Calculated properties

At the PBE0 level, the S(O)–Zn(Ga) pair in beta-Ga2O3 (remark: S_O–Zn_Ga(+5) can rearrange into a lower defect; S_O–Zn_Ga(+5) has rearranged away from the named sites; S_O–Zn_Ga(+5) may not be converged; the host may rearrange around S_O–Zn_Ga(+5)) shows a (5+/3+) transition level above the valence band of 1.82 eV.

At the r²SCAN level, Cs1 F6 K1 Te1 in #143 shows an energy above the hull (EAH) of 32 meV per atom, a crystal binding energy relative to isolated atoms of 3.64 eV atom⁻¹, a volumetric mass density of 3.81 g/cm^3 and a formation enthalpy with spin-orbit coupling of -2.622 eV atom⁻¹.

At the GGA-PBEsol level, As1 B2 P1 in #156 (+2.4% biaxial strain parallel to (0001), zero out-of-plane strain) shows an ε_s of 10.

According to r²SCAN with HSE06 band edges, O(i) in Mg1 O6 P2 in #15 (under the most favorable growth conditions for the defect) has a defect formation energy ΔH_D,q (q = +2, E_F = E_V) of 2.40 eV, a defect formation energy ΔH_D,q (q = +1, E_F = E_V) of 2.25 eV, a defect formation energy ΔH_D,q (q = 0, E_F = E_V) of 3.73 eV, a defect formation energy ΔH_D,q (q = -1, E_F = E_V) of 7.05 eV and a defect formation energy ΔH_D,q (q = -2, E_F = E_V) of 10.01 eV.

According to r²SCAN+rVV10, Pm-3m PrMg(100) on P4mm BaTiO3(100) (remark: this method failed a lab check: work of separation) has an interface separation energy of 3.45 J m-2.

At the r²SCAN level, La2 Pt8 Si1 in #38 shows an unscreened intraband plasma energy of 3.88 eV, a minimum principal-axis bare plasma energy ħω_p,min of 3.11 eV, a lowest bulk plasmon energy of 12.59 eV, a quasi-static Q_LSPR (−ε_1/ε_2) at 633 nm of 0.24, a solar absorptance at zero transmittance of 39 % and a daylight transmission at 10 nm thickness of 21 %.

At the r²SCAN level, Sc2ZrNi4Ge2Si2 in Immm shows a resistivity × MFP, worst axis of 31.8 ×10⁻¹⁶ Ω m².

According to r²SCAN with spin–orbit coupling, Fe14 Si1 Zn1 in #123 has a dimensionless magnetic hardness (κ) of 0.22 and a magnetization due to electron spin of 2.22 T.

At the r²SCAN level, La3Pt4Al4 in Immm shows a stiffness coefficient c44 of 30.6 GPa, a stiffness coefficient c55 of 19.2 GPa and a stiffness coefficient c66 of 74.3 GPa.

According to r²SCAN, Cr1 Mg1 S4 V1 in #74 has an energy separation between the spin-up and spin-down valence band maxima of 0.75 eV and a spin splitting between the conduction band edges of 0.79 eV.

According to r²SCAN, In2 Na3 O6 Pd1 in #12 has an energy above the hull (EAH) of 50 meV per atom, a crystal binding energy relative to isolated atoms of 4.00 eV atom⁻¹ and a volumetric mass density of 5.76 g/cm^3.

At the r²SCAN level, Ag2 Au1 Mg3 Sc2 in #115 shows a formation energy per atom of -0.3 eV atom⁻¹.

At the HSE level, Mg2 S1 Te3 Zn2 in #25 (lattice parameters set to Mg2Cd2STe3 values) shows a calculated minimum direct band gap of 1.909 eV.

According to r²SCAN, Au1 Mg6 Pt5 in #65 has an interband ε_2 at 3 eV of 9.5 and an interband ε_2 at 5 eV of 4.6.

According to r²SCAN0, lacunar spinel GaMo4S8 in #216 (with r2SCAN cell and atomic positions) has a calculated E_g of 1.7 eV.

At the r²SCAN+rVV10 shifted to the HSE06 gap level, Rb3 Sc3 Se8 Zr1 in #166 shows a calculated offset of the absorption onset above the band gap of 0.21 eV, an absorption threshold for vertical transitions at α = 10 μm⁻¹ of 2.75 eV, an α_dir(589 nm) of 1.4 per μm and a theoretical maximum power conversion efficiency of a 0.5 μm thick solar cell from direct absorption of 18.9 %.

At the optB88-vdW level, a neutral Zr vacancy (site 2 of 2) in Zr2TiSiO8 in Cmm2 (48-atom cell) shows a total spin moment per cell of 2.002 μ_B and a largest on-site spin moment of 0.588 μ_B.

According to r²SCAN with HSE06 band edges, Sc(Be) in Be1 C1 N2 in #119 (atomic chemical potentials pinned by the products of host decomposition) has a formation energy ΔE_f with the Fermi level at the center of the bandgap of 2.57 eV.

At the r²SCAN level, Ca1 Rh6 Sb4 in #187 shows an interband ε_2 at 0.5 eV of 35, an interband ε_2 at 0.75 eV of 27, an interband ε_2 at 1 eV of 25, an interband ε_2 at 1.25 eV of 25, an interband ε_2 at 1.5 eV of 24 and an interband ε_2 at 2 eV of 20.

At the r²SCAN+rVV10 level, amorphous Si27C55N11H7 (at.%, mass density 2.098 g cm⁻³) (remark: a learned potential made the glass) shows a pressure in the simulation cell of -1.2 GPa.

At the PBEsol ΔSCF, scaled to measurement level, GdAlO3 in P63/mmc shows an estimated position of the lowest-energy 4f–5d absorption of trivalent cerium of 3.03 eV.

At the HSE level, antiperovskite Sr3SnO in Pm-3m shows a calculated E_g of 0.2 eV.

According to r²SCAN, Ba1 Li2 O4 Si1 in #185 has an electron polaron coupling constant α of 3.53, a binding energy of the electron polaron of 165 meV, an effective mass of the electron polaron of 1.1 m_0 and an average LO phonon energy of 44 meV.

At the r²SCAN+rVV10 level, K2SeBr6 in Fm-3m shows a m_e* of 0.35 m_0.

At the r²SCAN level, Ge1 Mo1 Si1 Ta1 Ti2 in #99 ((1+1) SL) shows a N(E) within ~0.4 eV of E_F of 0.620 states/eV per atom.

According to r²SCAN, La2 Rh3 Sn4 Zn1 in #115 has an interband ε_2 at 0.5 eV of 62, an interband ε_2 at 0.75 eV of 36, an interband ε_2 at 1 eV of 33, an interband ε_2 at 1.25 eV of 19, an interband ε_2 at 1.5 eV of 16 and an interband ε_2 at 2 eV of 13.

According to r²SCAN+U, Cr2 O9 P2 in #62 has a modulus of rigidity of 43.3 GPa, a tensile modulus of 112 GPa, a Poisson coefficient of 0.29, a volumetric mass density of 3.20 g/cm^3, a bulk modulus of elasticity of 79.5 GPa and an A^U of 2.3.

At the HSE level, Ca2Sb3 in Pnna shows a calculated E_g (with SOC) of 0.00 eV.

According to HSE, Ca3Ta3WN8 in R-3m has a N(E) within ~0.4 eV of E_F of 0.302 states/eV per atom.

At the r²SCAN+U level, Mn4O7F in P1 shows a calculated E_g of 0.0 eV.

At the r²SCAN level, Sc5Ga3 in P63/mcm shows a N(E) within ~0.4 eV of E_F of 0.972 states/eV per atom.

According to r²SCAN, As2 Ca1 Li4 in #166 has a closest Li–As contact distance of 2.51 Å and a closest Ca–As contact distance of 3.15 Å.